{"compound": "ordered Mg₀.₅Cd₀.₅Te₀.₅Se₀.₅", "space_group": "Cm", "system": "(4+4) SL", "method": "DFT (PBEsol)", "E_f [eV/atom]": -0.7}
{"compound": "L12 NiAu₃", "method": "hybrid DFT (HSE06)", "E_f [eV/atom]": 0.1}
{"compound": "Ba₂SiSe₂S₂", "space_group": "P2₁/m", "method": "MACE-MPA-0 (machine-learned potential)", "E_f [eV/atom]": -1.5}
{"compound": "Ir₃Se₈", "space_group": "R3̄", "method": "hybrid DFT (HSE06)", "remark": "doubtful: it includes the strain energy of another functional's geometry", "E_f [eV/atom]": -0.4}
{"compound": "ZrS3", "space_group": "P21/m", "method": "PBE+D3", "E_f [eV/atom]": -1.3, "experiment": "formation enthalpy -619.8 kJ/mol (powder, assessed value from Chemical Thermodynamics of Zirconium)"}
{"compound": "stannite-type Cu₂HgSnSe₄", "method": "DFT-LDA", "E_f [eV/atom]": -0.3}
{"compound": "Cd4SbAsCl2", "space_group": "I-4", "method": "DFT (PBEsol)", "E_f [eV/atom]": -0.4}
{"compound": "MgTi₃Co₄", "space_group": "R3̄m", "method": "DFT (r2SCAN)", "E_f [eV/atom]": -0.3}
{"compound": "Na₆ZnSn₂", "space_group": "C2/m", "method": "DFT (r2SCAN)", "E_f [eV/atom]": -0.2}
{"compound": "Na₂MoF₅", "space_group": "C2/c", "method": "r²SCAN+U", "E_f [eV/atom]": -2.9}
{"compound": "Sn4GeSe5", "space_group": "I4", "method": "DFT (PBEsol)", "E_f [eV/atom]": -0.4}
{"compound": "MgCd2Sn2O5", "space_group": "Cm", "method": "DFT (PBEsol)", "E_f [eV/atom]": -1.4}